r²SCAN+rVV10 with HSE06 band edges run on Ti (0001)/CaF₂ (110) finished: electron barrier = 2.74 eV
PET-OMAD-S (machine-learned potential) run on In2GaAs2P (Cm) (remark: without LO-TO splitting) finished: highest zone-center phonon frequency = 337 cm⁻¹
r²SCAN+rVV10 run on F-43m ZnTe(111)B on P-3m1 SrZn2As2(0001) finished: work of separation = 0.928 J/m², shortest distance across = 2.31 Å, interface dipole = -0.881 eV
r²SCAN+rVV10 run on MgRb₂Te₂ (Ibam, #72) finished: rms displacement at 298 K (Rb, a) = 0.183 Å, rms displacement at 298 K (Rb, b) = 0.176 Å, rms displacement at 298 K (Rb, c) = 0.173 Å, rms displacement at 298 K (Mg, a) = 0.149 Å, rms displacement at 298 K (Mg, b) = 0.153 Å, rms displacement at 298 K (Mg, c) = 0.134 Å
r²SCAN+rVV10 run on In₂Te₃Se₂ (Cm, #8) finished: density = 5.78 g/cm³, energy above competing phases = 35 meV/atom, cohesive energy = 2.99 eV/atom
r²SCAN+U shifted to the HSE06 gap run on MoTiInO₆ (P4₂nm, #102) finished: refractive index at long wavelengths = 2.47, electronic permittivity = 6.12, refractive index at 589 nm = 2.74, birefringence at long wavelengths = 0.007, birefringence at 589 nm = 0.047, onset of direct absorption at 1 per μm = 2.16 eV
r2SCAN run on Sc₄Sr₂As₃O₂ (I4/mmm, #139) finished: permittivity at 633 nm (ε1) = 3.1, permittivity at 633 nm (ε2) = 2.7
AM05 run on rock salt tin monoselenide (Fm3̄m, #225), (111) plane strained biaxially by +2.25% finished: volume = 28 Å³ per atom [observed: unstrained SnSe (Fm-3m): volume 27.27 Å³/atom (diffraction)]
r2SCAN run on Sr4N2IF (R-3m) finished: energy above hull = 17 meV/atom, cohesive energy = 4.03 eV/atom, density = 4.78 g/cm³, formation energy with spin-orbit coupling = -1.667 eV/atom
r2SCAN run on yavapaiite-type BaGe(PO4)2 (C2/m) finished: volume = 13 Å³ per atom [observed: volume 12.95 Å³/atom (293 K, diffraction)]
HSE06 with spin–orbit coupling run on orthorhombic perovskite barium hafnium sulfide, p-type transport finished: Seebeck coefficient at 600 K (doping 1e+18 per cm³) = 713 μV/K, Seebeck coefficient at 600 K (doping 1e+19 per cm³) = 516 μV/K, Seebeck coefficient at 600 K (doping 1e+20 per cm³) = 328 μV/K, Seebeck coefficient at 600 K (doping 1e+21 per cm³) = 166 μV/K
r2SCAN run on GdLa₂Si₂ (P4/mbm, #127) finished: density = 5.99 g/cm³, energy above competing phases = -1 meV/atom, cohesive energy = 4.99 eV/atom, states at Fermi level = 0.43 per eV per atom
r2SCAN run on YScN2 (P4/mmm) finished: bulk over shear modulus = 1.30, longitudinal sound speed = 8.57 km/s, transverse sound speed = 5.28 km/s, mean sound speed = 5.83 km/s, Debye temperature = 735 K, minimum lattice thermal conductivity = 1.9 W/(m K)
PBEsol run on cinnabar cadmium telluride (P3₁21, #152), (101̄0) plane strained biaxially by +2.4%, remaining dimensions unchanged finished: lowest optical phonon at the zone centre (negative if imaginary) = 20.48 cm⁻¹
r2SCAN run on IrRhCr₂ (Cmmm, #65) finished: unscreened plasma energy of free electrons = 5.21 eV, least unscreened plasma energy over polarisations = 5.02 eV, lowest plasmon = 11.20 eV, plasmonic quality −ε1/ε2 at 633 nm = 0.29, sunlight absorbed by an opaque piece = 33 %, daylight through a 10 nm film = 17 %
r2SCAN run on PuNa₂Se₂S (C2/m, #12) finished: band centre from the valence band top (filled shells, S 3p) = -1.99 eV